Computed values

Compound  Symmetry  Case  measured  Method  Result
CdNiC2O6  R-3  -  -  r2SCAN meta-GGA  lowest ω_opt(Γ) (< 0 if imaginary) 139.2 cm^-1
YNbS4  P2/c  on the lattice of LaNbS4  -  PET-MAD-S 1.6 (machine-learned potential)  lowest ω_opt(Γ) (< 0 if imaginary) 70.06 cm^-1
PtNi3Al4  Cmmm  -  -  HSE06 hybrid DFT  lowest ω_opt(Γ) (< 0 if imaginary) 84.99 cm^-1
Sc-Pb compound Sc3Pb  Pm-3m  -  -  PET-OMat-S (machine-learned potential)  lowest ω_opt(Γ) (< 0 if imaginary) 121.2 cm^-1
HfV3P2  I4mm  -1.5% biaxial strain in the (110) plane  -  r2SCAN meta-GGA  lowest ω_opt(Γ) (< 0 if imaginary) 121.2 cm^-1
beryllium cadmium zinc sulfide (Be2CdZnS4)  P3m1  -  -  MACE-MPA-0 (machine-learned potential)  lowest ω_opt(Γ) (< 0 if imaginary) 47.31 cm^-1
ScBrI2  C2/m  -  -  HSE06+D3  lowest ω_opt(Γ) (< 0 if imaginary) 25.69 cm^-1
Sc3Zn2Ga  P4/mmm  -  -  DFT (PBEsol)  lowest ω_opt(Γ) (< 0 if imaginary) 110.2 cm^-1; phonon-induced electrical resistivity parallel to the basal plane at 300 K 35.06 μΩ·cm; phonon-limited resistivity along the c axis at 300 K 39.78 μΩ·cm; electron-phonon coupling strength λ 0.294; mean free path of electrons at 300 K 4.402 nm
Sn3Pb3Si2  P3m1  +0.5% biaxial strain in the (0001) plane  -  r2SCAN meta-GGA  lowest ω_opt(Γ) (< 0 if imaginary) 20.00 cm^-1
In7NP6  R3m  -  -  r2SCAN meta-GGA  lowest ω_opt(Γ) (< 0 if imaginary) 30.52 cm^-1
Pb2Ge3C  Cm  same cell size and shape as Sn2Ge3C  -  DFT (PBEsol)  lowest ω_opt(Γ) (< 0 if imaginary) 25.17 cm^-1
Ti-Rh compound Ti2Rh  I4/mmm  (001)-plane biaxial strain: -3.6%  -  HISS  lowest ω_opt(Γ) (< 0 if imaginary) 188.2 cm^-1
titanium cobalt nickel silicide (TiCo2NiSi5)  P3m1  -  -  GFN1-xTB (tight binding)  lowest ω_opt(Γ) (< 0 if imaginary) 57.27 cm^-1
copper nitride (Cu3N)  Pm-3m  (110)-plane biaxial strain: +2.4%  -  rev-vdW-DF2  lowest ω_opt(Γ) (< 0 if imaginary) 96.60 cm^-1
Ni-Nb-V compound Ni4NbV3  I4/mmm  -  -  HSE06 hybrid DFT  lowest ω_opt(Γ) (< 0 if imaginary) 53.70 cm^-1
copper indium gallium sulfide (Cu2InGaS4)  I-4  -  -  DFT (PBEsol)  lowest ω_opt(Γ) (< 0 if imaginary) 75.96 cm^-1
Al2CO  R-3m  (10-10)-plane biaxial strain: +0.75%  -  DFT (PBEsol)  lowest ω_opt(Γ) (< 0 if imaginary) 145.3 cm^-1; κl,avg (300 K) 13.06 W/(m·K); 300 K lattice thermal conductivity (LTC) transverse to the c axis 13.80 W/(m·K); lattice thermal conductivity κL along c at 300 K 11.58 W/(m·K); isotropic average of the lattice thermal conductivity tensor at 300 K in the absence of isotopic disorder 13.07 W/(m·K)
Cu4As  I4/m  +2.4% uniaxial strain along [110], other dimensions held  -  DFT (PBEsol)  lowest ω_opt(Γ) (< 0 if imaginary) 108.4 cm^-1
sodium lutetium telluride (NaLuTe2)  P-3m1  -  -  DFT (PBEsol)  lowest ω_opt(Γ) (< 0 if imaginary) 93.35 cm^-1; κl,avg (300 K) 2.011 W/(m·K); 300 K lattice thermal conductivity (LTC) transverse to the c axis 2.437 W/(m·K); lattice thermal conductivity κL along c at 300 K 1.157 W/(m·K); isotropic average of the lattice thermal conductivity tensor at 300 K in the absence of isotopic disorder 2.027 W/(m·K)
Mn-Cu-Al compound MnCuAl2  P4/mmm  -  -  r2SCAN meta-GGA  lowest ω_opt(Γ) (< 0 if imaginary) 173.7 cm^-1
TiSHCl  R3m  -  -  rev-vdW-DF2  lowest ω_opt(Γ) (< 0 if imaginary) 194.5 cm^-1
sodium magnesium zirconium selenide (Na2MgZrSe4)  P2/m  (010)-plane biaxial strain: -0.5%  -  DFT (PBEsol)  lowest ω_opt(Γ) (< 0 if imaginary) 48.68 cm^-1
Mg-Zn-Cd compound Mg3ZnCd  Imm2  at 1 GPa  -  DFT (PBEsol)  lowest ω_opt(Γ) (< 0 if imaginary) 50.86 cm^-1
magnesium zinc oxide (Mg3ZnO4)  Pm-3m  at 5 GPa  -  DFT (PBEsol)  lowest ω_opt(Γ) (< 0 if imaginary) 187.0 cm^-1; κl,avg (300 K) 29.48 W/(m·K); isotropic average of the lattice thermal conductivity tensor at 300 K in the absence of isotopic disorder 31.04 W/(m·K)
GaAl2N3  Imm2  -  GaAl2N3 (alloy, P63mc): refractive index = 2.174 (film, in the basal plane, prism coupling at 632.8 nm)  DFT (PBEsol)  lowest ω_opt(Γ) (< 0 if imaginary) 210.7 cm^-1; one-third of the trace of the high-frequency dielectric tensor 5.011; static refractive index n(0) averaged over directions 2.239
Sc-Rh-Pd compound Sc2RhPd  Fm-3m  -  -  HSE06 hybrid DFT  lowest ω_opt(Γ) (< 0 if imaginary) 110.9 cm^-1
Mo2Si3C5  R3m  under uniaxial strain of -0.5% in the [0001] direction  -  SevenNet-l3i5 (machine-learned potential)  lowest ω_opt(Γ) (< 0 if imaginary) 60.42 cm^-1
potassium lithium fluoride (KLi2F3)  I4/mmm  -  -  PET-MAD-S 1.6 (machine-learned potential)  lowest ω_opt(Γ) (< 0 if imaginary) 106.5 cm^-1
HfTaAl  P63/mmc  -  -  PET-OMAD-S (machine-learned potential)  lowest ω_opt(Γ) (< 0 if imaginary) 53.46 cm^-1
Pb3CdS2Se2  R3m  +2.4% [11-20]/[1-100] shear strain  -  HSE06 hybrid DFT  lowest ω_opt(Γ) (< 0 if imaginary) 24.39 cm^-1
lithium magnesium zinc nitride (Li2MgZnN2)  R3m  +1.5% [11-20]/[1-100] shear strain  -  r2SCAN meta-GGA  lowest ω_opt(Γ) (< 0 if imaginary) 201.5 cm^-1; one-third of the trace of the high-frequency dielectric tensor 5.318; static refractive index n(0) averaged over directions 2.306
Mg2Cd3ZnSe6  C222  -  -  DFT (PBEsol)  lowest ω_opt(Γ) (< 0 if imaginary) 44.94 cm^-1